MS-PBEl predicts that MgGe2I6 in No. 12 has a calculated energy band gap of 2.5 eV.

hybrid DFT (HSE06) gives BaLa2ZnS5 in I4/mcm a calculated energy band gap of 2.3 eV.

r2SCAN+rVV10 gives Bi2O2S (021) (Pnnm) covered by YB4 (100) (P4/mbm) a closest atomic contact across the interface of 1.42 Å.

DFT (r2SCAN) predicts that the (1 1 1) fluorite-type HoH2 surface (top layer H, then Ho) has an outward relaxation of surface H atoms relative to the slab center of 0.10 Å.

DFT (r2SCAN) gives AuMoV2 in No. 129 a calculated SOC-corrected band gap of 0.00 eV.

HSE06 + SOC predicts that p-type carriers in BaTiAs2O8 in No. 12 has a peak τ-scaled power factor σS²/τ at room temperature of 18 ×10¹⁰ W/(m K² s), a peak τ-scaled power factor σS²/τ at 600 K of 31 ×10¹⁰ W/(m K² s) and a peak τ-scaled power factor σS²/τ at 900 K of 37 ×10¹⁰ W/(m K² s).

r2SCAN + SOC predicts that NbCo4Ru in F-43m has a spin magnetization μ₀M of 1.18 T.

DFT (r2SCAN) predicts that hexagonal OsB2 has a G of 199 GPa, a Young's modulus (Y) of 499 GPa, a Poisson's ratio (μ) of 0.25, a density of 13 g/cm^3, an inverse volume compressibility of 321 GPa and an elastic anisotropy index Aᵁ of 0.42. In the lab, OsB2 (Pmmn) shows a Young's modulus of 410 GPa, a density of 12.828 g/cm³ (X-ray) and a bulk modulus of 343 GPa (equation of state).

DFT (r2SCAN) predicts that CaBaSiO4 in No. 11 has an n-type DOS effective mass of 0.60 m0, a NC (300 K) of 1.2e+19 cm^-3, an energy offset of the second conduction band from the first of 0.73 eV, an effective mass (holes) of 4.5 m0, a hole DOS effective mass of 5.3 m0 and an effective density of states in the valence band at room temperature of 3e+20 cm^-3.

DFT (r2SCAN) predicts that Au8PtPd2 in No. 12 has a 46 component of the elastic stiffness tensor in Voigt notation of 2.6 GPa.

PET-MAD-S 1.6 (machine-learned potential) gives the (10-10) SnZn3Ca4 surface in No. 166 (6.0 Å slab) a surface energy σ of 0.8 J/m^2.

DFT (r2SCAN) gives Ag2CuF4 in Cmmm an n-type DOS effective mass of 4.7 m0, a NC (300 K) of 2.5e+20 cm^-3, a separation between the lowest conduction band and the next one of the same spin of 0.34 eV, an effective mass (holes) of 7.7 m0, a hole DOS effective mass of 11 m0 and an effective density of states in the valence band at room temperature of 9.6e+20 cm^-3.

BEEF-vdW predicts that ScCoF6 in R-3 (on the lattice of TlCoF6) has a spin polarization P close to the Fermi level of -100 % and a highest spin moment of any atom of 3.133 μB.

DFT (r2SCAN) gives PtMg2Ge in No. 194 a reflectance at a wavelength of 450 nm of 50 %, a reflectance at a wavelength of 550 nm of 53 %, a reflectance at a wavelength of 633 nm of 53 % and a reflectance at a wavelength of 650 nm of 53 %.

r2SCAN+U+rVV10 gives the (021) surface of Ti2WO6 in P-31m a surface energy σ of 1.4 J/m^2.

DFT (r2SCAN) gives Zn4HfSr in No. 191 a 11 component of the elastic stiffness tensor in Voigt notation of 165 GPa, a 12 component of the elastic stiffness tensor in Voigt notation of 43.4 GPa, a 13 component of the elastic stiffness tensor in Voigt notation of 23.9 GPa, a 33 component of the elastic stiffness tensor in Voigt notation of 112 GPa and a 44 component of the elastic stiffness tensor in Voigt notation of 28.4 GPa.